First-principles data

According to r²SCAN, ErPdTl (space group P6̄2m, #189) has a partial DOS of Er 5d states at E_F per eV and Er atom of 0.98, a partial DOS of Pd 4d states at E_F per eV and Pd atom of 0.18, a partial DOS of Tl 6s states at E_F per eV and Tl atom of 0.032 and a partial DOS of Tl 6p states at E_F per eV and Tl atom of 0.77.

According to r²SCAN, TaCoAl₂ (space group P4/mmm, #123) (remark: metallic, and in good metals electrons carry most of the heat) has a K/μ of 1.55, a longitudinal sound velocity v_L of 6.00 km/s, a transverse acoustic velocity of 3.53 km/s, a mean acoustic wave velocity of 3.91 km/s, a Debye temperature T_D of 485 K and a minimum phonon thermal conductivity of 1.3 W/m-K.

At the r²SCAN level, K₂RuOs₃O₁₂ (space group C2, #5) shows a DOS at the Fermi level of 0.26 per eV per atom.

According to r²SCAN, BaPdMoO₆ (space group P312, #149) (calculated at 600 K) has a frequency ω at which the normalized cumulative κ_L reaches 50% of 54 cm⁻¹ and a frequency ω at which the normalized cumulative κ_L reaches 90% of 257 cm⁻¹.

According to r²SCAN, Ra₂GdTaO₆ (space group Fm3̄m, #225) has a μ_0M of 0.51 T.

At the MACE-MPA-0 (machine-learned potential) level, ScU₃Re₈ (space group P3m1, #156) shows an atomic volume of 18.0 A^3/atom.

At the r²SCAN level, Ti3VC3 (space group Cmcm) shows an unscreened plasma frequency of 2.45 eV, a root mean square (RMS) electron velocity on the Fermi surface of 3.13 ×10⁵ m/s, a bulk resistivity × electron mean free path of 27.6 ×10⁻¹⁶ Ω m², a smallest principal plasma frequency of 2.03 eV, a max. plasma freq. of 2.80 eV and a resistivity scaling figure of merit ρλ for the best axis of 20.8 ×10⁻¹⁶ Ω m².

At the r2SCAN+rVV10 level, I4/mmm MoSi2(110) on F-43m GaAs(110) (remark: this method failed a lab check: work of separation) shows an interface separation energy of 1.48 J/m2.

At the r²SCAN level, Zr₂Rh₄Pt₂B (space group I4/mmm, #139) shows an imaginary dielectric function ε_2 (interband only) at 0.5 eV of 30, an imaginary dielectric function ε_2 (interband only) at 0.75 eV of 22, an imaginary dielectric function ε_2 (interband only) at 1 eV of 17, an imaginary dielectric function ε_2 (interband only) at 1.25 eV of 24, an imaginary dielectric function ε_2 (interband only) at 1.5 eV of 35 and an imaginary dielectric function ε_2 (interband only) at 2 eV of 23.

At the GGA-PBEsol level, GaAl₂BN₄ (space group P2/m, #10) shows an effective mass of electrons of 0.40 m₀.

According to r2SCAN+rVV10, monolayer antimonene on WSi2(110) (remark: the sheet didn't stay whole) has an unrelaxed W_sep of 1.77 J/m2, an interface distance d of 2.60 angstrom and a contact work function of 4.27 eV.

According to r2SCAN+rVV10, Mg₂In₃Bi₄ (space group C2/m, #12) has a V_zz(Mg) of 1.07 ×10²¹ V/m², a η of the EFG at Mg of 0.79, a magnitude of the Mg quadrupole coupling constant of 5.16 MHz and a highest Mg NQR frequency of 1.41 MHz.

According to r2SCAN + spin-orbit coupling, Ba₂ThP₂N₆ (space group R3̄m, #166) has a hole-band spin splitting of 0.00 meV, a valence-band linear Rashba/Dresselhaus spin-splitting coefficient of 0.00 eV Å, a conduction band spin-splitting energy of 0.00 meV and a spin-splitting parameter α of the conduction band of 0.00 eV Å.

At the PET-OMat-S (machine-learned potential) level, Ti6Ga2C (space group Fm-3m) shows a minimum optical phonon frequency ω_min at the Γ point (imaginary modes negative) of 121.3 cm⁻¹.

According to r²SCAN, Ba₅Dy₈Zn₄O₂₁ (space group I4/m, #87) has a C11 of 235 GPa, a C12 of 82.0 GPa, a C13 of 71.6 GPa, a C33 of 292 GPa, a C44 of 43.9 GPa and a C66 of 63.7 GPa.

At the r2SCAN+rVV10 level, amorphous Ta93Ti7 oxide (remark: a learned potential made the glass; this method failed its lab check; its conductivities tend to be low) shows a k_AF (T = 600 K) of 0.796 W/m-K.

According to HSE, CaMg₂B₃₀C₆N₂₄ (space group P3̄, #147) has a computed smallest direct gap of 1.92 eV.

According to HSE, a (001)-oriented surface of Ca₃Mn₂O₆ (space group I4/mmm, #139) (terminated by Mn over 2 O, from the bulk band edges) has a CBM depth below vacuum of 1.81 eV.

According to r²SCAN, Ca₂Bi₂O₅ (space group P1̄, #2) has a conduction-band Fröhlich electron–phonon coupling constant of 5.67, a Fröhlich α (holes) of 6.72 and an average energy of the polar longitudinal-optic modes of 47 meV.

At the r²SCAN level, AuCu3-type LaPd₃ shows a CIE L* of 77, a CIE a* of -3, a b* (CIELAB color) of 1 and a C* of 3.

According to r²SCAN, Pb₄Hf₂Sb₂O₁₃ (space group Imm2, #44) has an average Bader volume of Pb of 21.9 Å3, an average Bader volume of Hf of 9.9 Å3, an average Bader volume of Sb of 8.9 Å3 and an average Bader volume of O of 13.7 Å3.

At the r2SCAN+rVV10 level, Tl2PbHg2Se4 (space group C2/m) shows a d_NN(Hg–Se) of 2.61 angstrom, a d_NN(Pb–Se) of 3.07 angstrom and a d_NN(Tl–Se) of 3.36 angstrom.

At the r2SCAN+rVV10 level, AgInSbSe₄ (space group Imma, #74) shows an imaginary dielectric function ε_2 (interband only) at 3 eV of 11 and an imaginary dielectric function ε_2 (interband only) at 5 eV of 8.5.

When MgTiO3 (R-3) is measured, the volume is 10.25 Å³/atom (diffraction). According to r²SCAN, LiNbO3-type magnesium titanate has an atomic volume of 10.2 A^3/atom.